{"compound": "WMoMn2P4", "space_group": "P-6m2", "method": "DFT (r2SCAN)", "perceptual lightness L*": 76, "CIELAB a*": 0.00, "colour coordinate b*": 1, "CIELAB chroma": 1}
{"compound": "hexagonal CaInGa", "space_group": "P-6m2, #187", "method": "DFT (r2SCAN)", "Re εr at 633 nm wavelength": 9.5, "Im(ε) at 633 nm": 58}
{"compound": "tetragonal AgHg2GaSe4", "space_group": "I-42m, #121", "system": "pH: 7", "method": "a Pourbaix diagram (r2SCAN+rVV10, with tabulated energies of ions and oxides)", "energy above the Pourbaix hull at pH = 7 and E = 1.23 V [eV/atom]": 2.19, "fraction of atoms, not counting oxygen and hydrogen, that pass into solution or the gas phase at pH 7 and a potential of 1.23 V [%]": 88, "volume ratio of oxygen-containing solid products to the parent phase at pH 7 and 1.23 V": 0.1}
{"compound": "trigonal TaTi2C3", "space_group": "P-3m1, #164", "system": "(10-10) slab, 10.7 Å film", "method": "r2SCAN+SOC", "electronic DOS in a window of about ±0.2 eV centered on the Fermi energy [states/eV per atom]": 0.257}
{"compound": "hexagonal Ti3Ir2In3", "space_group": "P-62m, #189", "system": "(10-10) slab, 12.6 Å film", "method": "BEEF-vdW", "work function Φ [eV]": 4.30}
{"compound": "rhombohedral Hf4MnIr2", "space_group": "R-3m, #166", "method": "DFT (r2SCAN)", "elastic stiffness constant C11 [GPa]": 271, "elastic stiffness constant C12 [GPa]": 124, "elastic stiffness constant C13 [GPa]": 139, "elastic stiffness constant C33 [GPa]": 244, "elastic stiffness constant C44 [GPa]": 89.7, "elastic stiffness constant C14 [GPa]": 27.0}
{"compound": "wurtzite aluminum nitride", "system": "migration of the Y_Al–V_Al pair, triply negative", "method": "CCSD(T) embedded in RPA+", "remark": "this method missed its lab check", "migration energy within the (0 0 1) plane [eV]": 2.85}
{"compound": "monoclinic Sr3RhSn3", "space_group": "C2/m, #12", "method": "DFT (r2SCAN)", "incompressibility [GPa]": 44}
{"compound": "orthorhombic SrCaMgSbP", "space_group": "Cmc21, #36", "system": "holes", "method": "r2SCAN with spin–orbit coupling", "remark": "The undoped crystal's own electrons and holes change the coefficient by 10 μV/K or more up to 10¹⁸ per cm³ at 900 K, and the second set's often at heavier doping and lower temperature too. Those values hang on the gap, and on giving electrons and holes the same relaxation time. r2SCAN usually makes a gap too narrow. HSE06 gives these bands a gap of 1.39 eV", "maximum S²σ/τ at 300 K [×10¹⁰ W/(m K² s)]": 6.9, "maximum S²σ/τ at 600 K [×10¹⁰ W/(m K² s)]": 17, "maximum S²σ/τ at 900 K [×10¹⁰ W/(m K² s)]": 28}
{"compound": "CoHf6N4", "space_group": "Cmcm", "method": "DFT (r2SCAN)", "average net Bader charge per Co atom [e]": -2.18, "average net Bader charge per Hf atom [e]": 1.69, "average net Bader charge per N atom [e]": -1.99}
{"compound": "tetragonal TaCu2Zn", "space_group": "P4/mmm, #123", "method": "DFT (r2SCAN)", "Re εr at 633 nm wavelength": -6.3, "Im(ε) at 633 nm": 7.1}
{"compound": "spinel MnRh2O4", "system": "(100) slab, top layer half a layer of Mn, then 2 O", "method": "r2SCAN+U", "surface energy σ [J/m²]": 1.60}
{"compound": "Ti2ZnGa", "space_group": "P4/mmm", "method": "DFT (r2SCAN)", "basal-plane ρλ [10⁻¹⁶ Ω m²]": 8.615, "c-axis resistivity scaling figure of merit (ρ0λ) [10⁻¹⁶ Ω m²]": 17.31}
{"compound": "monoclinic C6H6N6O3", "space_group": "P21/m, #11", "method": "r2SCAN+rVV10", "energy above the convex hull [meV per atom]": 592, "atomisation energy per atom [eV/atom]": 4.55, "crystal density [g/cc]": 1.68}
{"compound": "triclinic La4As2O4S5", "space_group": "P1, #1", "method": "DFT (r2SCAN)", "max. longitudinal piezo coefficient e [C m⁻²]": 0.74}
{"compound": "orthorhombic CaMg2MoN4", "space_group": "Pmn21, #31", "method": "DFT (r2SCAN)", "calcium electric field gradient (Vzz) [×10²¹ V/m²]": -2.30, "(Vxx − Vyy)/Vzz at the Ca site": 0.10, "magnitude of the Ca quadrupole coupling constant [MHz]": 2.27, "maximum calcium nuclear quadrupole resonance (NQR) frequency [MHz]": 0.486, "magnesium electric field gradient (Vzz) [×10²¹ V/m²]": 0.65, "(Vxx − Vyy)/Vzz at the Mg site": 0.32}
{"compound": "Ta10Nb3", "space_group": "P-1", "system": "at 12 GPa", "method": "DFT (r2SCAN)", "a-axis length [angstrom]": 5.380, "cell parameter along the b axis [angstrom]": 5.387, "c-axis length [angstrom]": 7.941, "crystal density [g/cc]": 15.60, "avg. NN distance rNN [angstrom]": 2.789, "minimum first-shell distance around Nb [angstrom]": 2.769}
{"compound": "trigonal AgScSe2", "space_group": "P-3m1, #164", "system": "(10-12) slab", "method": "DFT (r2SCAN)", "surface energy σ [J/m²]": 0.35}
{"compound": "Li2AgScBr6", "space_group": "R3", "method": "r2SCAN+rVV10", "hole effective mass in the ab plane [m_e]": 3.0, "effective mass of holes in the c direction [m_e]": 2.5}
{"compound": "TaMo10", "space_group": "C2/m", "system": "(110) surface, 4.1 Å film", "method": "DFT (r2SCAN)", "avg. NN distance rNN [angstrom]": 2.438, "film thickness measured between the outermost atomic centers [angstrom]": 3.120, "shortest interatomic distance [angstrom]": 2.370}
{"compound": "rhombohedral Y2Pd15Ag2", "space_group": "R-3m, #166", "method": "DFT (r2SCAN)", "N(EF) [per eV per atom]": 0.95}
{"compound": "Si4N2O5 glass", "system": "Os_Si, mean over sites", "method": "hybrid DFT (HSE06)", "remark": "this method missed its lab check in oxides; a learned potential made the glass; HSE06 spreads holes too much in silica", "vertical CTL (0 → -1) vs. VBM [eV]": 4.55, "vertical trap depth below the conduction band edge for q = 0 → -1 [eV]": 0.90, "vertical CTL (-1 → 0) vs. VBM [eV]": 1.64, "vertical trap depth below the conduction band edge for q = -1 → 0 [eV]": 3.82, "vertical CTL (-2 → -1) vs. VBM [eV]": 2.95, "vertical trap depth below the conduction band edge for q = -2 → -1 [eV]": 2.50}
{"compound": "V2CuAl", "space_group": "P21/m", "method": "DFT (r2SCAN)", "elastic stiffness constant C44 [GPa]": 126, "elastic stiffness constant C66 [GPa]": 102}
{"compound": "monoclinic Ni3Ge4", "space_group": "C2/m, #12", "method": "r2SCAN, harmonic", "max. phonon freq. (r2SCAN) [cm⁻¹]": 307, "r2SCAN minimum phonon frequency ω_min over cell-doubling modes (< 0 if imaginary) [cm⁻¹]": 55, "upper-to-lower edge frequency ratio of the lowest phonon band gap (r2SCAN, 1 if no gap)": 1.03, "square root of the one-axis MSD of germanium atoms at 0 K calculated with the r²SCAN functional [angstrom]": 0.0411, "germanium phonon band centre ωav (r2SCAN) [cm⁻¹]": 161, "r²SCAN average force constant of germanium [N/m]": 125}